Simulation summary

## natrotantite (Na$_{2}$Ta$_{4}$O$_{11}$)
r²SCAN results
computed smallest direct gap: 4.12 eV
computed E$_{g}$ (with SOC): 3.88 eV
experimental value: smallest direct gap 4.5 eV (powder, UV-vis diffuse reflectance), band gap 4.1 eV (powder, UV-vis diffuse reflectance)

## Ba3CdRuO6 in R-3c
r²SCAN results
mean Ba Bader volume: 23.0 Å3
mean Cd Bader volume: 16.5 Å3
mean Ru Bader volume: 10.6 Å3
mean O Bader volume: 13.5 Å3

## Sr5Si2N6 in C2/c, at 600 K
r²SCAN results
size of cubic forces relative to harmonic forces in per cent for classical thermal motion: 20
percentage of the inverse lifetime of heat-carrying phonons due to four-phonon collisions: 23
percentage contribution of tunneling to thermal conductivity: 43

## InAl$_{2}$P$_{3}$ in Imm2
GFN1-xTB (tight binding) results
bulk elastic modulus: 69 GPa

## YAgHfS$_{4}$ in Imma, T = 300 K
r²SCAN results
size of cubic forces relative to harmonic forces in per cent for classical thermal motion: 20
percentage of the inverse lifetime of heat-carrying phonons due to four-phonon collisions: 10
percentage contribution of tunneling to thermal conductivity: 9

## CuC$_{2}$N$_{3}$ in Cmcm, conduction-band electrons
HSE06 + SOC results
thermopower at 300 K for a doping level of 1e+18 cm⁻³: -455 μV K⁻¹
thermopower at 300 K for a doping level of 1e+19 cm⁻³: -262 μV K⁻¹
thermopower at 300 K for a doping level of 1e+20 cm⁻³: -100 μV K⁻¹
thermopower at 300 K for a doping level of 1e+21 cm⁻³: -29 μV K⁻¹

## NH$_{4}$Ga(NH$_{3}$)F$_{4}$ in C2/m
r2SCAN+rVV10 results
remark: has imaginary modes; without LO-TO splitting
ω$_{max}$(Γ): 3576 cm⁻¹

## C$_{11}$H$_{10}$N$_{2}$O$_{3}$ in P2$_{1}$/m
r2SCAN+rVV10 results
conduction-band effective mass: 3.70 m0

## In$_{2}$GaAlSb$_{2}$AsP in Cm
vdW-DF results
ΔE$_{mix}$ vs. Cm In$_{2}$GaAlAs$_{3}$P and Cm In$_{2}$GaAlSb$_{3}$P: 1.381 meV per atom

## Pt$_{2}$Sc$_{2}$O$_{7}$ in Fd-3m, T = 300 K
r²SCAN results
phonon frequency at 50% of cumulative κ$_{lat}$ (grain size 100 nm): 89 cm⁻¹
phonon frequency at 90% of cumulative κ$_{lat}$ (grain size 100 nm): 207 cm⁻¹

## CrSi$_{4}$O$_{10}$ in P-1
r2SCAN+U results
elastic stiffness C44: 35.4 GPa
elastic stiffness C55: 27.8 GPa
elastic stiffness C66: 21.5 GPa
elastic stiffness C14: 2.9 GPa
elastic stiffness C15: 1.2 GPa
elastic stiffness C16: -20.3 GPa

## TiSnF$_{6}$ in P1
a learned potential, harmonic, on a structure that the potential relaxed and DFT didn't results
ZPE (MLIP): 51.3 meV per atom

## Mg$_{4}$TaRh$_{5}$ in P4/mmm
r²SCAN results
optical dielectric constant (real part, 633 nm): -3.4
imaginary part of the dielectric constant at a wavelength of 633 nm: 15

## P4ON6 in Pnnm, holes
HSE06 + SOC results
thermopower at 600 K for a doping level of 1e+18 cm⁻³: 821 μV K⁻¹
thermopower at 600 K for a doping level of 1e+19 cm⁻³: 623 μV K⁻¹
thermopower at 600 K for a doping level of 1e+20 cm⁻³: 425 μV K⁻¹
thermopower at 600 K for a doping level of 1e+21 cm⁻³: 228 μV K⁻¹

## Sr$_{3}$Ga$_{2}$P$_{4}$ in C2/c
r²SCAN results
electron polaron coupling constant α: 0.877
E$_{b}$ (electron polaron): 27 meV
m*$_{pol}$ (electron): 0.48 m0
Fröhlich electron-phonon coupling parameter for holes: 0.855
binding energy of the hole polaron: 28 meV
polaron-renormalized hole effective mass: 0.46 m0

## Sr$_{6}$Nb$_{2}$O$_{11}$ in P1
HSE06 results
computed band gap: 5.12 eV